Computed values

Crystal; Space group; Case; Functional; Remark; Result; experiment
ordered GeTe0.25Se0.75; R3m; -; r2SCAN+rVV10; -; formation enthalpy -0.13 eV atom⁻¹; -
Fe6GeSi; P4/mmm; -; r2SCAN; -; "mean on-site interatomic force constant (IFC) for Fe 167 N/m; mean on-site interatomic force constant (IFC) for Ge 151 N/m; mean on-site interatomic force constant (IFC) for Si 126 N/m"; -
AuInSnS3; Cmcm; -; HSE06 + SOC; -; "600 K intrinsic carrier concentration 4.1e+14 cm⁻³; 900 K intrinsic carrier concentration 4.8e+16 cm⁻³"; -
Ti2MoGa2; P4/mbm; -; SevenNet-0 (machine-learned potential); without LO-TO splitting; ω_max(Γ) 294 cm-1; -
RbAg2RhF6; R-3; (11-20) plane strained biaxially by -0.8%; r2SCAN+D3(BJ)-ATM+SOC; -; volume 16.1 Å^3/atom; -
MgTaVO6; Cm; -; PBEsol; -; volume 11.6 Å^3/atom; -
AlSi5B23; P1; -; r2SCAN+rVV10; -; volume 9.8 Å^3/atom; -
interface between Sr(001) and rock salt-type TiC(001); -; -; r2SCAN+rVV10; -; "ideal work of separation 1.28 J m⁻²; effective work of adhesion min(W_sep, 2γ_metal) 0.84 J m⁻²; wetting angle θ 0 degrees; separation between the metal and substrate slabs 2.58 Å"; -
MoFeNi14; P4/mmm; -; r2SCAN; -; "spontaneous magnetization 0.73 T; electron spin polarisation at ε_F -75 %"; -
ScAl3; I4/mmm; -; r2SCAN; -; "smallest aluminum–aluminum separation d_min 2.85 Å; minimum scandium–aluminum bond distance d_min 2.85 Å"; -
BiCrO3; R3c; -; HSE06; -; calculated E_gap 3.45 eV; BiCrO3 (monoclinic distorted perovskite, C2/c): band gap 1.4 eV (powder, soft X-ray emission and absorption)
TiMnO4; P2/c; (001) surface, 4.9 Å film; LDA; "not the ground state; doubtful: it includes the strain energy of another functional's geometry"; specific surface energy 1.52 J m⁻²; -
Ni3Si2; Fdd2; -; r2SCAN; -; N(E_F) 0.29 per eV per atom; -
Tl8Br4Cl3F; C2/m; -; r2SCAN+rVV10; -; "mean Bader basin volume V_Bader of Tl 31.7 Å^3; mean Bader basin volume V_Bader of Br 38.8 Å^3; mean Bader basin volume V_Bader of Cl 31.1 Å^3; mean Bader basin volume V_Bader of F 17.0 Å^3"; -
BaCo(PO4)2; C2/m; -; r2SCAN+U; -; net magnetic moment μ 0.00 μB/atom; -
OsZnSi; Fdd2; -; r2SCAN; -; formation enthalpy -0.18 eV atom⁻¹; -
MgCr5Se8; F-43m; -; r2SCAN; elastically unstable; density ρ 5.02 g/cm3; -
LaAgSnTe3; P21/m; -; r2SCAN + SOC; The undoped crystal's own electrons and holes change the coefficient by 10 μV/K or more up to 10¹⁸ per cm³ at 900 K, and the second set's often at heavier doping and lower temperature too. Those values hang on the gap, and on giving electrons and holes the same relaxation time. r2SCAN usually makes a gap too narrow. HSE06 gives these bands a gap of 1.11 eV; "Seebeck coefficient S (undoped, DOS scattering, 600 K) 691 μV K⁻¹; Seebeck coefficient S (undoped, DOS scattering, 900 K) 469 μV K⁻¹"; -
InAlO3; P63/mmc; Mg on Al's site; HSE06; further charges may be stable; "E(-1/0) - E_VBM 0.85 eV; E_CBM - E(-1/0) 3.21 eV"; -
BaTe; Pm-3m; 300 K; r2SCAN+rVV10; -; "median mean free path of heat carriers 7.2 nm; v_median of heat-carrying phonons 2.1 km s⁻¹; median τ_ph (heat carriers) 3.9 ps"; -
TiTe2Se; P21/m; -; r2SCAN; doubtful: it includes the strain energy of another functional's geometry; energy relative to the composition-weighted average of TiSe3 and TiTe3 in their P21/m forms -7.025 meV/atom; -
delafossite PdCoO2; R-3m; -; HSE06; -; calculated E_gap 0.00 eV; band gap 0 eV (a metal, no gap)
Co2Nb2O7; C2/m; -; r2SCAN+U; -; "Neel temperature 12 K; mean-field ordering temperature 23 K; Curie–Weiss temperature -23 K; energy span of the magnon dispersion 4.8 meV; max. magnon speed 2.0 km s⁻¹; minimum magnon velocity v_min 0.59 km s⁻¹"; -
Ba2ScCmO6; Fm-3m; -; r2SCAN; -; "free-carrier plasma energy without interband screening 2.18 eV; solar absorptance of an opaque sample 78 %; visible light transmittance of a 10 nm film 89 %"; -
Y6InBiO2; Fm-3m; -; MACE-MPA-0 (machine-learned potential); -; "Hill-averaged shear modulus G_H 32.33 GPa; aggregate Young's modulus Y (VRH) 81.77 GPa; Γ-point frequency of the computational cell's topmost phonon branch 292.8 cm-1; energy relative to the composition-weighted average of Y3InO and Y3BiO in their Pm-3m forms -5.248 meV/atom; Poisson's ratio (Hill) 0.265; v_L (polycrystal) 3.896 km s⁻¹"; -
Hg2GeO4; Fddd; (010) surface, ending in 2 O over Hg; r2SCAN; -; vertical relaxation of surface oxygen (negative towards the centre of the slab) 0.02 Å; -
Ti6PdBi2; P-62m; -; r2SCAN; -; "minimum titanium–palladium bond distance d_min 2.55 Å; minimum titanium–bismuth bond distance d_min 2.87 Å"; -
ordered NbAs0.25P0.75; C2; (001) plane strained biaxially by +0.75%; r2SCAN; -; "unit-cell parameter a 4.802 Å; lattice parameter b 11.61 Å; c 4.751 Å; density ρ 6.762 g/cm3; nearest-neighbor distance averaged over all atoms 2.551 Å; shortest bond length from P to its first coordination sphere 2.541 Å"; -
B1 LaN; -; -; GW (G0W0 from HSE06); -; calculated E_gap 0.88 eV; -
YScAs2; R-3m; -; r2SCAN; -; N(E_F) 0.094 per eV per atom; -
Ca4N2S; Cmcm; at 300 K; r2SCAN; -; "frequency below which phonons contribute 50% of κ_L in 100 nm grains 103 cm-1; frequency below which phonons contribute 90% of κ_L in 100 nm grains 249 cm-1"; -
MgRh2O4(111) with a Rb2Te(111) overlayer; -; -; r2SCAN+rVV10 with HSE06 band edges; -; "hole barrier from the film into the substrate -0.19 eV; electron barrier from the substrate into the film -0.78 eV"; -